Calculated properties

At the r²SCAN level, BaLa2IrO6(O2) [P2/m] (absolute temperature 300 K) shows a κ_L,a of 3.0 W/m-K, a lattice thermal conductivity κ_l in the b direction of 3.8 W/m-K and a κ_L along c of 2.5 W/m-K.

According to r2SCAN+rVV10, InSnSe [P-3m1] (absolute temperature 300 K) (remark: metallic, and in good metals electrons carry most of the heat; the lattice part leaves out scattering by electrons, so may be too high) has a κ_L,a of 5.6 W/m-K, a lattice thermal conductivity κ_l in the b direction of 5.6 W/m-K and a κ_L along c of 1.3 W/m-K.

At the r²SCAN level, stannite-type CCdTS (absolute temperature 300 K) shows a κ_L of 6.1 W/m-K, an isotope-pure lattice thermal conductivity (LTC) of 6.1 W/m-K, a phonon thermal conductivity for a grain size of 100 nm of 2.8 W/m-K, a lattice component of thermal diffusivity of 3.4 mm²/s, a volumetric heat capacity at constant volume of 1.80 MJ/(m³ K) and a C_v-weighted anharmonic phonon linewidth as % of frequency of 2.1.

According to r²SCAN, Mo3B2 [P4/mbm] (absolute temperature 600 K) (remark: metallic, and in good metals electrons carry most of the heat; by r2SCAN, their part is 34 W/(m K) at 300 K; the lattice part leaves out scattering by electrons, so may be too high) has a κ_L,a of 16 W/m-K, a lattice thermal conductivity κ_l in the b direction of 16 W/m-K and a κ_L along c of 21 W/m-K.

According to r2SCAN+U, LaMnO4 [I4_1/amd] (absolute temperature 600 K) has a κ_L of 4.0 W/m-K, an isotope-pure lattice thermal conductivity (LTC) of 4.0 W/m-K, a phonon thermal conductivity for a grain size of 100 nm of 3.3 W/m-K, a lattice component of thermal diffusivity of 1.6 mm²/s, a volumetric heat capacity at constant volume of 2.56 MJ/(m³ K) and a C_v-weighted anharmonic phonon linewidth as % of frequency of 4.2.

According to r2SCAN+rVV10, germanium(II) oxide (GeO) [Pca2_1] (absolute temperature 600 K) has a κ_L,a of 5.3 W/m-K, a lattice thermal conductivity κ_l in the b direction of 1.8 W/m-K and a κ_L along c of 10 W/m-K.

At the r2SCAN+rVV10 level, SrCa4Se5 [C2/m] (absolute temperature 600 K) shows a κ_L,a of 4.1 W/m-K, a lattice thermal conductivity κ_l in the b direction of 4.8 W/m-K and a κ_L along c of 4.1 W/m-K.

At the r2SCAN+U level, Co10Ge3O16 [R-3m] (absolute temperature 600 K) shows a κ_L,a of 4.8 W/m-K, a lattice thermal conductivity κ_l in the b direction of 4.8 W/m-K and a κ_L along c of 4.9 W/m-K.

According to r²SCAN, huntite-type dysprosium aluminium borate (absolute temperature 600 K) has a κ_L of 5.2 W/m-K, an isotope-pure lattice thermal conductivity (LTC) of 5.2 W/m-K, a phonon thermal conductivity for a grain size of 100 nm of 4.6 W/m-K, a lattice component of thermal diffusivity of 1.4 mm²/s, a volumetric heat capacity at constant volume of 3.82 MJ/(m³ K) and a C_v-weighted anharmonic phonon linewidth as % of frequency of 2.4.

At the r2SCAN+U level, MgMo2O2(PO4)2 [P-1] (absolute temperature 600 K) shows a κ_L,a of 2.6 W/m-K, a lattice thermal conductivity κ_l in the b direction of 4.1 W/m-K and a κ_L along c of 2.7 W/m-K.

At the r²SCAN level, A15 Mo3Sn [Pm-3n] (at 600 K) (remark: metallic, and in good metals electrons carry most of the heat; by r2SCAN, their part is 41 W/(m K) at 300 K; the lattice part leaves out scattering by electrons, so may be too high) shows a κ_L of 11 W/m-K, an isotope-pure lattice thermal conductivity (LTC) of 12 W/m-K, a phonon thermal conductivity for a grain size of 100 nm of 8.1 W/m-K, a lattice component of thermal diffusivity of 4.3 mm²/s, a volumetric heat capacity at constant volume of 2.47 MJ/(m³ K) and a C_v-weighted anharmonic phonon linewidth as % of frequency of 0.62.

At the r²SCAN level, Cd2OSe [Pnma] (absolute temperature 300 K) shows a κ_L of 1.2 W/m-K, an isotope-pure lattice thermal conductivity (LTC) of 1.2 W/m-K, a phonon thermal conductivity for a grain size of 100 nm of 1.0 W/m-K, a lattice component of thermal diffusivity of 0.64 mm²/s, a volumetric heat capacity at constant volume of 1.87 MJ/(m³ K) and a C_v-weighted anharmonic phonon linewidth as % of frequency of 4.9.

According to r2SCAN+rVV10, Ba6AsP3 [R3] (absolute temperature 600 K) has a κ_L,a of 0.62 W/m-K, a lattice thermal conductivity κ_l in the b direction of 0.62 W/m-K and a κ_L along c of 0.67 W/m-K.

At the r²SCAN level, In2AlN3 [Cmc2_1] (absolute temperature 300 K) shows a κ_L,a of 45 W/m-K, a lattice thermal conductivity κ_l in the b direction of 51 W/m-K and a κ_L along c of 53 W/m-K.

According to r²SCAN, HoPS [Pnma] (absolute temperature 600 K) has a κ_L of 3.1 W/m-K, an isotope-pure lattice thermal conductivity (LTC) of 3.1 W/m-K, a phonon thermal conductivity for a grain size of 100 nm of 2.6 W/m-K, a lattice component of thermal diffusivity of 1.5 mm²/s, a volumetric heat capacity at constant volume of 2.06 MJ/(m³ K) and a C_v-weighted anharmonic phonon linewidth as % of frequency of 2.0.

At the r2SCAN+U level, Mg7NiSi4O16 [P-1] (absolute temperature 600 K) shows a κ_L of 4.9 W/m-K, an isotope-pure lattice thermal conductivity (LTC) of 5.0 W/m-K, a phonon thermal conductivity for a grain size of 100 nm of 4.1 W/m-K, a lattice component of thermal diffusivity of 1.4 mm²/s, a volumetric heat capacity at constant volume of 3.56 MJ/(m³ K) and a C_v-weighted anharmonic phonon linewidth as % of frequency of 2.7.

At the r2SCAN+U level, NiScF6 [R-3] (absolute temperature 600 K) shows a κ_L,a of 2.7 W/m-K, a lattice thermal conductivity κ_l in the b direction of 2.7 W/m-K and a κ_L along c of 3.6 W/m-K.

At the r2SCAN+rVV10 level, BeTe [R-3m] (at 600 K) shows a κ_L,a of 13 W/m-K, a lattice thermal conductivity κ_l in the b direction of 13 W/m-K and a κ_L along c of 1.0 W/m-K.

At the r²SCAN level, CaSnO2S [P4mm] (absolute temperature 600 K) shows a κ_L,a of 7.5 W/m-K, a lattice thermal conductivity κ_l in the b direction of 7.5 W/m-K and a κ_L along c of 4.3 W/m-K.

According to r²SCAN, Co2PtS4 [Fd-3m] (at 300 K) (remark: metallic, and in good metals electrons carry most of the heat; the lattice part leaves out scattering by electrons, so may be too high) has a κ_L of 13 W/m-K, an isotope-pure lattice thermal conductivity (LTC) of 13 W/m-K, a phonon thermal conductivity for a grain size of 100 nm of 6.7 W/m-K, a lattice component of thermal diffusivity of 5.3 mm²/s, a volumetric heat capacity at constant volume of 2.36 MJ/(m³ K) and a C_v-weighted anharmonic phonon linewidth as % of frequency of 0.65.

At the r²SCAN level, CdZn3O4 [Pmn2_1] (absolute temperature 300 K) shows a κ_L,a of 12 W/m-K, a lattice thermal conductivity κ_l in the b direction of 10 W/m-K and a κ_L along c of 14 W/m-K.

At the r²SCAN level, delafossite CuScO2 [R-3m] (at 600 K) shows a κ_L,a of 8.3 W/m-K, a lattice thermal conductivity κ_l in the b direction of 8.3 W/m-K and a κ_L along c of 12 W/m-K.

At the r2SCAN+rVV10 level, SrCa2As2 [P-3m1] (absolute temperature 600 K) shows a κ_L,a of 1.7 W/m-K, a lattice thermal conductivity κ_l in the b direction of 1.7 W/m-K and a κ_L along c of 1.9 W/m-K.

At the r²SCAN level, Ba2LaAsO6 [Fm-3m] (absolute temperature 600 K) shows a κ_L of 2.2 W/m-K, an isotope-pure lattice thermal conductivity (LTC) of 2.2 W/m-K, a phonon thermal conductivity for a grain size of 100 nm of 1.9 W/m-K, a lattice component of thermal diffusivity of 0.82 mm²/s, a volumetric heat capacity at constant volume of 2.63 MJ/(m³ K) and a C_v-weighted anharmonic phonon linewidth as % of frequency of 4.9.

According to r2SCAN+rVV10, hexagonal Ge2Sb2Te5 [P-3m1] (at 300 K) has a κ_L of 1.5 W/m-K, an isotope-pure lattice thermal conductivity (LTC) of 1.5 W/m-K, a phonon thermal conductivity for a grain size of 100 nm of 1.3 W/m-K, a lattice component of thermal diffusivity of 1.1 mm²/s, a volumetric heat capacity at constant volume of 1.34 MJ/(m³ K) and a C_v-weighted anharmonic phonon linewidth as % of frequency of 2.3. Experiment gives Ge2Sb2Te5 (P-3m1) a thermal conductivity of 0.47 W/(m K) (film, 295 K, less the electrons' part, time-domain thermoreflectance).

At the r²SCAN level, Sr3CaCu2O6 [Cm] (absolute temperature 600 K) shows a κ_L,a of 3.0 W/m-K, a lattice thermal conductivity κ_l in the b direction of 3.5 W/m-K and a κ_L along c of 2.4 W/m-K.

At the r²SCAN level, aluminum nitride (AlN) [P4_2/mnm] (absolute temperature 300 K) shows a κ_L,a of 210 W/m-K, a lattice thermal conductivity κ_l in the b direction of 210 W/m-K and a κ_L along c of 310 W/m-K. As measured, AlN (hexagonal, P63mc) has a thermal conductivity of 285 W/(m K). As measured, AlN (phase not stated) has a thermal conductivity of 180 W/(m K) (ceramic, sintered with 8% Y2O3, yttrium aluminate second phase).

At the r²SCAN level, pabstite (BaSnSi3O9) (absolute temperature 600 K) shows a κ_L,a of 1.6 W/m-K, a lattice thermal conductivity κ_l in the b direction of 1.6 W/m-K and a κ_L along c of 2.5 W/m-K.

At the r²SCAN level, NaSr3BiO6 [R-3c] (absolute temperature 600 K) shows a κ_L of 1.9 W/m-K, an isotope-pure lattice thermal conductivity (LTC) of 1.9 W/m-K, a phonon thermal conductivity for a grain size of 100 nm of 1.7 W/m-K, a lattice component of thermal diffusivity of 0.75 mm²/s, a volumetric heat capacity at constant volume of 2.60 MJ/(m³ K) and a C_v-weighted anharmonic phonon linewidth as % of frequency of 6.7.

According to r²SCAN, BaCaSi [P4/nmm] (absolute temperature 600 K) has a κ_L of 1.1 W/m-K, an isotope-pure lattice thermal conductivity (LTC) of 1.1 W/m-K, a phonon thermal conductivity for a grain size of 100 nm of 0.96 W/m-K, a lattice component of thermal diffusivity of 0.92 mm²/s, a volumetric heat capacity at constant volume of 1.21 MJ/(m³ K) and a C_v-weighted anharmonic phonon linewidth as % of frequency of 4.5.

At the r2SCAN+U level, silver ferrite (AgFeO2) [C2/c] (absolute temperature 600 K) shows a κ_L,a of 3.4 W/m-K, a lattice thermal conductivity κ_l in the b direction of 4.1 W/m-K and a κ_L along c of 4.7 W/m-K.

At the r²SCAN level, SmPS4 [I4_1/acd] (absolute temperature 300 K) shows a κ_L,a of 1.9 W/m-K, a lattice thermal conductivity κ_l in the b direction of 1.9 W/m-K and a κ_L along c of 2.0 W/m-K.